optPBE-vdW gives Ba2Pd4AuSb3 in P-4m2 a formation energy of -0.75 eV per atom.
r²SCAN+SOC gives Pd8AuZn2 in C2/m (remark: doubtful: it includes the strain energy of another functional's geometry) a formation energy of -0.29 eV per atom.
r²SCAN gives La2IrPd3Sn4 in P-4m2 a formation energy of -0.80 eV per atom.
optPBE-vdW gives Nb2Mo2CN3 in P3m1 (remark: doubtful: it includes the strain energy of another functional's geometry) a formation energy of -0.72 eV per atom.
r²SCAN+D3(BJ) gives BS in Fmm2 a formation energy of -0.53 eV per atom.
r²SCAN+rVV10 predicts that C3H5N7O7 in Pc has a formation energy of -0.13 eV per atom.
r²SCAN predicts that CuMn2Se2S2 in F-43m has a formation energy of -0.71 eV per atom.
r²SCAN gives Lu27In7ZrN35 in R3 a formation energy of -1.63 eV per atom.
LDA predicts that triclinic CaGe2O5 (remark: doubtful: it includes the strain energy of another functional's geometry) has a formation energy of -2.44 eV per atom.
rMS-RPBEl predicts that TiTaRuAl in Pmmm has a formation energy of -0.37 eV per atom.
r²SCAN gives NiPt2AgAl4 in Pmmm a formation energy of -0.66 eV per atom.
Experimentally, RbSb (P212121) has a formation enthalpy of -100 kJ/mol (298.15 K, National Bureau of Standards selected value). r²SCAN, corrected for spin-orbit coupling predicts that RbSb in P212121 has a formation energy of -0.58 eV per atom.